Calculated properties

When Im-3m Ta(110) on P4/nmm NdSF(001) is calculated with r2SCAN+rVV10 with HSE06 band edges (remark: this method failed a lab check: a barrier's change between two metals on one substrate; 4f levels left out), the electron barrier is -0.28 eV and the hole barrier is 2.34 eV.
When RhNbO4 (001) (space group P2/c) (slab thickness = 12.8 Å) is calculated with r2SCAN meta-GGA, the surface electron affinity is 5.52 eV.
We ran r2SCAN meta-GGA on MoCo2Rh (space group Cmcm) and found that its nearest neighbours (Mo–Co) is 2.52 Å and its nearest neighbours (Co–Rh) is 2.55 Å.
When Fe4Pd2Pt3 (space group Fmm2) is calculated with MS1 (remark: doubtful: it includes the strain energy of another functional's geometry), the energy of mixing from Fe4Pd5 and Fe4Pt5 in the I4/mmm structure is -20.55 meV/atom.
We ran r2SCAN meta-GGA on TiW7 (space group P4/mmm) (remark: without LO-TO splitting) and found that its highest zone-center phonon is 311 cm⁻¹.
When MnTa2O6 (space group P42/mnm) (at 300 K) is calculated with r2SCAN+U, the lattice thermal conductivity within one 100 nm grain (a) is 4.9 W/(m K), the lattice thermal conductivity within one 100 nm grain (b) is 4.9 W/(m K) and the lattice thermal conductivity within one 100 nm grain (c) is 4.0 W/(m K).
We ran SevenNet-0 (machine-learned potential) on B3 BeS ((111) plane strained biaxially by +1.5%) and found that its volume is 14.8 Å³ per atom.
When Y2Ni3Al9 (space group C2/c) is calculated with r2SCAN meta-GGA, the field gradient Vzz (Y) is -1.13 ×10²¹ V/m² and the field gradient's asymmetry (Y) is 0.63.
When glassy Te-As-Ge (33 at.% As and 27 at.% Ge, balance Te) is calculated with r2SCAN with HSE06's shift (remark: a learned potential made the glass; this method failed a lab check: Tauc gap, between like materials), the theoretical Tauc gap is 0.542 eV.
When WCrAsO (space group P4/nmm) is calculated with r2SCAN meta-GGA, the bulk modulus is 118 GPa.
We ran r2SCAN meta-GGA on Sc2Au (space group P-62m) and found that its resistivity times mean free path along worst axis is 44.3 ×10⁻¹⁶ Ω m².
We ran MS-PBEl on Y3Ir2Pd (space group P4/mmm) and found that its theoretical band gap is 0.00 eV.
When CdOsBr6 (space group C2/m) is calculated with r2SCAN+rVV10, the sizes of spin moments (with spin-orbit coupling, Os) is 1.11 μB.
When CoPd2 (space group C2/m) is calculated with EAM (force field), the volume is 13.7 Å³ per atom.
When the (V_O + Sc_Ce) complex in ceria (CeO2) is calculated with HSE06 hybrid DFT (remark: a lower state of Sc_Ce–v_O(0) may be missing; a lower state of v_O(0) may be missing), the binding energy (positive if they attract) (Fermi level at the host's own trapped electron's level) is 0.55 eV and the binding energy (positive if they attract) (between neutral defects) is 2.84 eV.
When a dilute Mn impurity in SrIn4 (space group I4/mmm) is calculated with r2SCAN meta-GGA, the heat of solution at saturation is 0.27 eV.
We ran r2SCAN meta-GGA on monoclinic double perovskite Sr2HoTaO6 and found that its shear modulus is 82.7 GPa, its Young's modulus is 210 GPa, its Poisson ratio is 0.27, its density is 7.32 g/cm³, its hydrostatic bulk modulus is 153 GPa and its universal anisotropy index is 0.12.
We ran r2SCAN + spin-orbit coupling on AgCu2SbS4 (space group I-42m) (remark: The undoped crystal's own electrons and holes change the coefficient by 10 μV/K or more up to 10¹⁹ per cm³ at 300 K, up to 10²⁰ at 600 K and up to 10²⁰ at 900 K, and the second set's often at heavier doping and lower temperature too. Those values, of which some even have their sign reversed, hang on the gap, and on giving electrons and holes the same relaxation time. r2SCAN usually makes a gap too narrow. HSE06 gives these bands a gap of 0.72 eV) and found that its undoped Seebeck coefficient (a, 300 K) is -45 μV/K, its undoped Seebeck coefficient (a, 600 K) is -31 μV/K, its undoped Seebeck coefficient (a, 900 K) is -5 μV/K, its undoped Seebeck coefficient (c, 300 K) is -66 μV/K, its undoped Seebeck coefficient (c, 600 K) is -52 μV/K and its undoped Seebeck coefficient (c, 900 K) is -8 μV/K.
We ran r2SCAN meta-GGA on CrNi14As (space group P4/mmm) and found that its formation energy is 0.00 eV per atom.
We ran r2SCAN + spin-orbit coupling on CuMg14AlO16 (space group Pmmm) (remark: The undoped crystal's own electrons and holes change the coefficient by 10 μV/K or more up to 10¹⁸ per cm³ at 900 K, and the second set's often at heavier doping and lower temperature too. Those values hang on the gap, and on giving electrons and holes the same relaxation time. r2SCAN usually makes a gap too narrow. HSE06 gives these bands a gap of 2.64 eV) and found that its undoped Seebeck coefficient (a, 900 K) is -377 μV/K, its undoped Seebeck coefficient (b, 900 K) is -737 μV/K and its undoped Seebeck coefficient (c, 900 K) is -740 μV/K.
We ran r2SCAN with HSE06 band edges on Al_Ge in half-Heusler LiAlGe and found that its transition level above valence band (0/-1) is 0.02 eV and its transition level below conduction band (0/-1) is 0.40 eV.
We ran DFT (PBEsol) on Sc2Zn (space group I4/mmm) and found that its resistivity times mean free path, ρλ (mean over directions) is 16.91 10⁻¹⁶ Ω m², its resistivity times mean free path, ρλ (in the basal plane) is 18.67 10⁻¹⁶ Ω m², its resistivity times mean free path, ρλ (along c) is 14.23 10⁻¹⁶ Ω m², its Poisson's ratio (Hill average) is 0.251, its longitudinal speed of sound in a polycrystal is 5.415 km/s and its transverse speed of sound in a polycrystal is 3.124 km/s.
We ran r2SCAN meta-GGA on Li2GeO3 (space group C2/c) and found that its lattice thermal conductivity along a at 300 K by the Boltzmann equation in r2SCAN is 7.14 W/(m K), its lattice thermal conductivity along b at 300 K by the Boltzmann equation in r2SCAN is 7.36 W/(m K), its lattice thermal conductivity along c at 300 K by the Boltzmann equation in r2SCAN is 4.45 W/(m K), its free path beyond which half of the heat is carried at 300 K by the Boltzmann equation in r2SCAN is 20.6 nm, its mean lattice thermal conductivity with one isotope of each element at 300 K by the Boltzmann equation in r2SCAN is 6.37 W/(m K) and its share of the heat-carrying phonons' scattering that is by four-phonon collisions at 300 K by the Boltzmann equation in r2SCAN is 13.6 %.
We ran r2SCAN+U+rVV10 on LiCaMnCl5 (space group C2/c) and found that its electron effective mass is 4.40 electron masses.
We ran r2SCAN+rVV10 on Ca6RuSb2 (space group P-62m) and found that its sizes of spin moments (with spin-orbit coupling, Ru) is 0.58 μB.
When glassy Se-Ga (7 at.% Ga, balance Se) is calculated with r2SCAN with HSE06's shift (remark: a learned potential made the glass), the refractive index at 1550 nm is 2.707.
We ran an estimate of Ce³⁺'s light (PBEsol ΔSCF and a learned potential's force constants) on Sr2BN2F (space group Pnma) and found that its estimated Stokes shift of Ce³⁺ is 0.53 eV and its estimated width of each of Ce³⁺'s two emission bands at 300 K is 295 meV.
We ran r2SCAN+rVV10 on glassy titanium niobium hafnium oxide (Nb/(Ti+Nb+Hf) = 0.26, Hf/(Ti+Nb+Hf) = 0.14) (remark: a learned potential made the glass) and found that its mean Born charge (Hf) is 5.52 e, its mean Born charge (Nb) is 6.32 e, its mean Born charge (O) is -2.60 e and its mean Born charge (Ti) is 5.17 e.
We ran r2SCAN+rVV10 on LaSe3 (space group Cmcm) and found that its exfoliation energy is 21.7 meV/Å², its exfoliation energy is 44 meV/atom, its layer states at Fermi level is 0.18 per eV per atom, its layer work function is 5.97 eV and its layer thickness between outermost nuclei is 9.06 Å.
We ran r2SCAN+rVV10 on Ba2La4Sb3O2 (space group I4/mmm) and found that its mean interband ε2 from 800 to 2500 nm is 11.
We ran r2SCAN meta-GGA on Mg3BN3 (space group P4/mmm) and found that its lowest optical phonon at the zone centre (negative if imaginary) is 153.4 cm⁻¹, its mean lattice thermal conductivity at 300 K is 17.02 W/(m K), its lattice thermal conductivity across the c axis at 300 K is 19.08 W/(m K) and its mean lattice thermal conductivity at 300 K with a single isotope of each element is 17.55 W/(m K).
When SrAgSb (space group P-62m) is calculated with r2SCAN+rVV10, the theoretical band gap with spin-orbit coupling is 0.10 eV.